DFT-HSE06 predicts that Mg30CoFeO32 (space group P4/mmm) has a largest sphere-integrated Fe moment magnitude of 3.47 μ_B and a largest sphere-integrated Co moment magnitude of 2.62 μ_B. DFT-HSE06 gives CaVF4 (space group I41md) a largest sphere-integrated V moment magnitude of 2.28 μ_B. DFT-HSE06 predicts that CuZn(SO4)2 (space group P21/c) has a largest sphere-integrated Cu moment magnitude of 0.79 μ_B. DFT-HSE06 gives C14H10Au2CuN6 (space group P21/c) a largest sphere-integrated Cu moment magnitude of 0.75 μ_B. DFT-HSE06 gives IrCsTeO6 (space group #74) a largest sphere-integrated Ir moment magnitude of 0.80 μ_B. DFT-HSE06 predicts that ZrCr2Ba3O9 (space group #5) has a largest sphere-integrated Cr moment magnitude of 1.68 μ_B. DFT-HSE06 gives GaIrO4 (space group I41md) a largest sphere-integrated Ir moment magnitude of 0.77 μ_B and a largest sphere-integrated O moment magnitude of 0.14 μ_B. DFT-HSE06 predicts that PtFeLi4O6 (space group #5) has a largest sphere-integrated Fe moment magnitude of 3.65 μ_B and a largest sphere-integrated O moment magnitude of 0.13 μ_B. DFT-HSE06 gives V4O3F5 (space group #8) a largest sphere-integrated V moment magnitude of 1.89 μ_B and a largest sphere-integrated O moment magnitude of 0.14 μ_B. DFT-HSE06 predicts that LaCrO3 (space group R-3c) has a largest sphere-integrated Cr moment magnitude of 2.40 μ_B. Experimentally, LaCrO3 (Pnma) has an ordered moment of 2.8 μB (powder, for Cr, neutron diffraction). DFT-HSE06 predicts that C22H24Cl4Cu2N6S2 (space group #2) has a largest sphere-integrated Cu moment magnitude of 0.68 μ_B. DFT-HSE06 gives SrCuHgF6 (space group C2) a largest sphere-integrated Cu moment magnitude of 0.82 μ_B. DFT-HSE06 predicts that Cu(H2PO2)2 (space group P21/c) has a largest sphere-integrated Cu moment magnitude of 0.79 μ_B. DFT-HSE06 gives TlMnGaF6 (space group P312) a largest sphere-integrated Mn moment magnitude of 4.29 μ_B. DFT-HSE06 gives SrBiMnFeO6 (space group R3) a largest sphere-integrated Fe moment magnitude of 3.98 μ_B and a largest sphere-integrated Mn moment magnitude of 2.75 μ_B. DFT-HSE06 gives MnBaNa2Cl8 (space group #10) a largest sphere-integrated Mn moment magnitude of 3.19 μ_B. DFT-HSE06 predicts that C14H14Cl2CuN2O (space group #4) has a largest sphere-integrated Cu moment magnitude of 0.71 μ_B. DFT-HSE06 predicts that KMnHP3O10 (space group P-1) has a largest sphere-integrated Mn moment magnitude of 3.37 μ_B. DFT-HSE06 predicts that Mo2FeTlO8 (space group #164) has a largest sphere-integrated Fe moment magnitude of 4.08 μ_B. DFT-HSE06 gives Ca2V2O7(O2) (space group C2/c) a largest sphere-integrated O moment magnitude of 0.56 μ_B. DFT-HSE06 predicts that FeNa5O4 (space group #61) has a largest sphere-integrated Fe moment magnitude of 3.72 μ_B and a largest sphere-integrated O moment magnitude of 0.19 μ_B. DFT-HSE06 gives Pb3Cr2P4O16 (space group #14) a largest sphere-integrated Cr moment magnitude of 2.45 μ_B. DFT-HSE06 predicts that CrFeCa2O5 (space group #62) has a largest sphere-integrated Fe moment magnitude of 3.74 μ_B, a largest sphere-integrated Cr moment magnitude of 2.37 μ_B and a largest sphere-integrated O moment magnitude of 0.19 μ_B. DFT-HSE06 gives WTl2CsCl8 (space group #10) a largest sphere-integrated W moment magnitude of 0.62 μ_B.